Simulation summary

| compound | symmetry | system | lab value | functional | remark | Sommerfeld coefficient γ [mJ/(mol K²)] |
|---|---|---|---|---|---|---|
| RhAsTe | Pmn21 | - | - | PBEsol+DMFT | - | 0.795 |
| CrNiCo4Al2 | R-3m | - | - | PBEsol+DMFT | - | 108.88 |
| SrNi2As2 | I4/mmm | - | Sommerfeld coefficient = 8.7 mJ/(mol K²) (from 0.7 to 3 K, from the heat capacity, on a single crystal) | PBEsol+DMFT | - | 6.885 |
| SrNiSi | P4/nmm | - | - | PBEsol+DMFT | - | 4.647 |
| Sc3NbCo4 | P4/mmm | - | - | PBEsol+DMFT | doubtful: the result may owe much to the strain of another method's geometry | 35.528 |
| Hf4NbGa3 | I4/mmm | - | - | PBEsol+DMFT | - | 5.944 |
| AgRh7 | R-3m | - | - | PBEsol+DMFT | - | 28.608 |
| NbW3 | P4/mmm | - | - | PBEsol+DMFT | - | 3.608 |
| TaWTi3C5 | R3m | - | - | PBEsol+DMFT | - | 7.88 |
| Co5Ge3 | Cmmm | -1.2% biaxial strain in the (010) plane | - | PBEsol+DMFT | - | 27.696 |
| Sr2IrNi2 | Immm | - | - | PBEsol+DMFT | - | 14.055 |
| RhPd | - | (0001)-oriented slab, about 9 Å thick ({0001} on the underlying hexagonal axes), with Li for the outermost Pd | - | PBEsol+DMFT | - | 7.038 |
| LaCo2As2 | Fmmm | - | - | PBEsol+DMFT | - | 42.195 |
| Ni4Cu | I4/m | - | - | PBEsol+DMFT | - | 92.85 |
| Nb2TaSiGe5 | C2 | -2.4% biaxial strain in the (001) plane | - | PBEsol+DMFT | - | 10.836 |
| TiPtTe4 | P2/m | - | - | PBEsol+DMFT | - | 10.734 |
| MgNb2Ru3 | P4/mmm | - | - | PBEsol+DMFT | - | 5.526 |
| Mo3Rh2Co | P-6m2 | at 8 GPa | - | PBEsol+DMFT | - | 20.274 |
| TiAl | I41/amd | (001)-oriented surface, 6.6 Å film | - | PBEsol+DMFT | - | 5.876 |
| cubic Laves phase TaCo2 | - | - | - | PBEsol+DMFT | - | 19.539 |
| Sr2CoGe | R3m | - | - | PBEsol+DMFT | - | 14.100 |
| Ba4NiBiO8 | Cmmm | - | - | PBEsol+DMFT | - | 11.02 |
| 1T-VTe2 | - | -1.5% biaxial strain in the (0001) plane | - | PBEsol+DMFT | - | 15.120 |
| TiTa2Ge2 | P4/mbm | (100) surface, 6.7 Å film | - | PBEsol+DMFT | - | 12.000 |
| ZrNiRh2 | Pmmm | - | - | PBEsol+DMFT | - | 14.692 |
| Ti3Ir2Pt | P4/mmm | - | - | PBEsol+DMFT | - | 17.574 |
| Pd5InSe | P4/mmm | - | - | PBEsol+DMFT | - | 7.000 |
| Ti3Ga2 | C2/m | - | - | PBEsol+DMFT | - | 18.480 |
| Rh3Cu2Ag2 | I4/mmm | - | - | PBEsol+DMFT | - | 20.811 |
| CoNi2Al2 | - | (001)-oriented slab, about 7 Å thick (on the ordered crystal's own axes), with Cu for the outermost Ni | - | PBEsol+DMFT | - | 11.490 |
| RhAl4 | I4/m | - | - | PBEsol+DMFT | - | 4.485 |
| NbAuAl2 | P4/mmm | on the lattice of NbRhAl2 | - | PBEsol+DMFT | - | 3.204 |